Q: What does r2SCAN give for Ca4AsPO (I4mm)?
A: The powder d_eff is 1.03 pm/V, the d_max for E(2ω) ∥ E(ω) is 1.97 pm/V and the Miller's delta is 0.006 pm/V.

Q: What does PBEsol give for intermetallic CdPd5Zn2 (I4/mmm) (at the lattice parameters of CdAg5Zn2)?
A: The calculated energy band gap is 0.00 eV.

Task: estimate the r2SCAN result for CaK3HP2O8 (C2/m) (remark: has imaginary modes; without LO-TO splitting).
Answer: ω_max(Γ) 1530 cm-1

Q: What does DD-RSH-CAM give for the point defect V_Sb in potassium antimonide (KSb) (P21/c) (crystallographic site 4e, x/a = 0.32, y/b = 0.6, z/c = 0.29)?
A: The (+1/-1) transition level above the valence band is 1.07 eV.

Q: What does r²SCAN+rVV10 with HSE06 band edges give for potassium cadmium antimonide (KCdSb) (P4/nmm)?
A: The p-type doping limit above the VBM is -0.85 eV and the n-type Fermi-level limit below the conduction band edge is -0.56 eV.

Task: estimate the r2SCAN result for intermetallic SrIrZn3 (P4/nmm).
Answer: nearest-neighbour bond length d(Ir–Zn) 2.45 angstrom and nearest-neighbour bond length d(Sr–Zn) 3.32 angstrom

Task: estimate the r2SCAN result for Sc6GeP2Se3 (C2/m).
Answer: occupation n_3d per Sc atom 1.8, band center ε_3d − EF of occupied Sc states -3.13 eV, occupation n_4s per Ge atom 1.4, band center ε_4s − EF of occupied Ge states -8.71 eV, occupation n_4p per Ge atom 3.4 and band center ε_4p − EF of occupied Ge states -2.13 eV

Task: estimate the r2SCAN result for the (112) face of intermetallic SrMgIn3 (I-4m2) (In termination above SrMgIn).
Answer: mean in-plane tensile surface stress 1.0 N/m

Q: What does PBEsol+DMFT give for intermetallic CoNi7 (P-6m2)?
A: The largest screened d-shell local moment in the paramagnetic phase is 1.258 Bohr magnetons, the max. instantaneous d moment is 1.749 Bohr magnetons and the quasiparticle mass enhancement is 2.385.

Task: estimate the r2SCAN result for aluminum titanium oxide (AlTi3O6) (Pna21).
Answer: theoretical density 4.21 g/cm^3, energy relative to the most stable decomposition products 40 meV per atom and cohesive energy of the solid 6.63 eV/atom

Task: estimate the r2SCAN result for copper silicide (Cu5Si2) (Cmcm).
Answer: calculated energy band gap 0.00 eV

Q: What does HSE06 give for the (10-11) surface of La2MgRuO6 (R-3) (ending in Mg over O, from the bulk band edges)?
A: The VBM depth below vacuum is 3.02 eV.

Q: What does r²SCAN+rVV10 shifted to the HSE06 gap give for lithium lead uranium selenide (Li2Pb3USe6) (C2/m)?
A: The direct-transition absorption onset at α = 10 × 10⁴ cm⁻¹ is 3.15 eV.

Task: estimate the r2SCAN result for intermetallic YMgNi (Pmma).
Answer: CIE L* 81, a* (CIELAB colour) 0.00, colour coordinate b* 1 and CIELAB chroma C* 1

Task: estimate the r²SCAN+rVV10 result for C4H7NO6P2S2 (P-1).
Answer: G 14.7 GPa, Young's modulus 37.3 GPa, Poisson's coefficient ν 0.27, theoretical density 2.09 g/cm^3, bulk modulus of elasticity 24.7 GPa and universal elastic anisotropy (AU) 2.5

Q: What does r2SCAN give for rubidium lithium mercury fluoride (Rb2LiHgF6) (Fm-3m)?
A: The ΔHf is -2.37 eV/atom.

Q: What does r2SCAN give for yttrium copper oxide (Y2Cu2O5) (Pna21)?
A: The spontaneous polarization Ps is 0.3 μC/cm², the switching energy barrier ΔE (upper limit) is 21.6 meV per atom, the upper bound on the polar well depth is 21.6 meV per atom and the E_nonpolar − E_polar is 21.6 meV per atom.

Q: What does r2SCAN give for calcium rhodium tin silicide (Ca2Rh5SnSi2) (P4/mbm)?
A: The spectral extent of optical hyperbolicity is 0.00 eV and the average interband ε₂ between 800 and 2500 nm is 30.

In experiments on Fe2CoSi (inverse Heusler Xa (Hg2CuTi type), F-43m), the saturation moment per atom is 1.248 μB.
Q: What does r2SCAN give for iron cobalt silicide (Fe2CoSi) (Immm)?
A: The saturation magnetization is 1.64 T and the Fermi-level spin polarization is -18 %.

Q: What does r²SCAN shifted to the HSE06 gap give for lutetium silver oxide (Lu3AgO6) (P-1)?
A: The calculated onset energy in excess of the band gap Eg is 0.35 eV, the direct-transition absorption onset at α = 10 × 10⁴ cm⁻¹ is 2.84 eV, the α_dir(589 nm) is 0.00 per μm and the ideal solar cell efficiency for a 0.5 μm thick absorber with direct absorption only is 10.5 %.

Q: What does r2SCAN give for MoGdO4Br (P-1)?
A: The single-crystal elastic constant C45 is 1.6 GPa, the single-crystal elastic constant C46 is 3.4 GPa and the single-crystal elastic constant C56 is 0.8 GPa.

Q: What does HSE06 give for francium strontium fluoride (Fr3Sr2F7) (I4/mmm)?
A: The calculated energy band gap is 7.27 eV.

Q: What does SevenNet-l3i5+D3(BJ) (machine-learned potential) give for Mg2SnO4 (magnesium orthostannate) (P-3m1)?
A: The ΔHf is -2.16 eV/atom.

Q: What does r²SCAN+U+rVV10 give for potassium titanium bromide (K3Ti2Br9) (P21)?
A: The electron density-of-states effective mass is 9.5 mₑ, the NC (300 K) is 7.4e+20 cm^-3, the spacing of the two lowest conduction bands in the spin channel of the CBM is 0.01 eV, the hole eff. mass is 16 mₑ, the m*_DOS,h is 10 mₑ and the effective DOS Nv (T = 300 K) is 8e+20 cm^-3.

Q: What does r2SCAN give for the (103) surface of LaAu2Si2 (I4/mmm) (ending in Au over Si)?
A: The γ_surf is 0.89 J/m².

Task: estimate the PBEsol result for HfV2C2N (P3m1).
Answer: average DOS within approximately ±0.2 eV of the Fermi level 0.392 states/eV per atom, G_VRH 190.2 GPa, polycrystalline Young's modulus (Hill) 467.5 GPa, elastic constant C11 534.2 GPa, elastic constant C12 162.1 GPa and elastic constant C13 170.0 GPa

Task: estimate the r2SCAN result for the (0001) face of intermetallic ThNiIn (P-62m) (Th3Ni termination above Ni2In3).
Answer: WF 3.23 eV

Task: estimate the r2SCAN result for intermetallic Ca5InAl2 (I4/mcm).
Answer: maximum ρλ over the transport axes 41.1 ×10⁻¹⁶ Ω m² and current spin polarization 18 %

Q: What does r²SCAN+U give for manganese tin fluoride (Mn2SnF8) (C2/m) (remark: has imaginary modes)?
A: The maximum imaginary frequency in the phonon spectrum (given as negative) is -47 cm-1, the maximum phonon wavenumber is 655 cm-1 and the frequency of the uppermost LO branch as q → 0 is 655 cm-1.

Task: estimate the r2SCAN result for NaMnSb (P4/nmm) (at 300 K).
Answer: cubic anharmonicity of the forces at classical thermal amplitudes as a percentage of the harmonic term 22, percent 4-phonon contribution to τ⁻¹ of heat-carrying phonons 10 and off-diagonal contribution to lattice thermal conductivity in percent 2

Task: estimate the r²SCAN+rVV10 result for La2SbTe (P4/mmm) (remark: metallic, and in good metals electrons carry most of the heat).
Answer: charge-carrier thermal conductivity LσT at room temperature calculated with r²SCAN 31 W/mK, Pugh's ratio B/G 1.86, longitudinal sound velocity 4.01 km/s, shear wave velocity 2.24 km/s, average sound speed v_avg 2.50 km/s, T_Debye 229 K and glass limit of κ_lat 0.45 W/mK

Q: What does r2SCAN give for calcium palladium indium silicide (Ca2Pd4InSi3) (P-4m2)?
A: The maximum ρλ over the transport axes is 23.0 ×10⁻¹⁶ Ω m².